Formula  Symmetry  Case  Method  Remark  Electronic heat capacity coefficient γ [mJ/(mol K²)]  observed
CoNiAl2  No. 123  -  PBEsol+DMFT  -  8.324  -
CrIr7  No. 225  +3% biaxial strain in the (111) plane, other dimensions held  PBEsol+DMFT  -  41.480  -
ZrVSe3Te  No. 156  -  PBEsol+DMFT  -  34.566  -
Fe5Al4Si  No. 123  +3% biaxial strain in the (110) plane, other dimensions held  PBEsol+DMFT  -  53.93  -
IrCoGa2  No. 123  -  PBEsol+DMFT  -  5.948  -
NiPd2Pt3Sb6  No. 148  -  PBEsol+DMFT  -  13.97  -
Mn6SiGeC2  No. 121  -  PBEsol+DMFT  -  193.3  -
TiSnTe6  No. 6  -  PBEsol+DMFT  -  7.528  -
Sc2TiZn3  Cmmm  -  PBEsol+DMFT  -  23.592  -
NiSbTe  No. 198  -  PBEsol+DMFT  -  4.206  -
CoNi  No. 187  -  PBEsol+DMFT  -  37.30  -
Ta2MoSe4Te2  No. 156  +3% biaxial strain in the (0001) plane  PBEsol+DMFT  -  16.155  -
Rh3PtAl4  No. 47  -  PBEsol+DMFT  -  4.840  -
Ta4V3  No. 191  -  PBEsol+DMFT  -  21.294  -
MnFe4Al3  P4/mmm  +2% uniaxial strain along [001]  PBEsol+DMFT  -  58.720  -
Pd3Co2AgIn2  R3m  -  PBEsol+DMFT  -  13.456  -
BaMgCo5P2  No. 123  -  PBEsol+DMFT  -  138.24  -
HfZr2TiN4  No. 25  -  PBEsol+DMFT  -  5.752  -
IrCuS4  Cmmm  -  PBEsol+DMFT  doubtful: the run may have ended in a false, metastable or unconverged electronic or spin state  11.250  -
PtRh4  No. 87  -  PBEsol+DMFT  -  19.715  -
SrRuRhSi2  No. 119  -  PBEsol+DMFT  -  5.050  -
Mn2P  No. 140  +2.4% shear strain between [001] and [110]  PBEsol+DMFT  -  15.375  unstrained Mn2P (P-62m): Sommerfeld coefficient = 23.7 mJ/(mol K²) (by adiabatic calorimetry)
SrCo2Ga2  I4/mmm  -  PBEsol+DMFT  -  3.095  -
TaVMn  No. 74  -  PBEsol+DMFT  -  11.277  -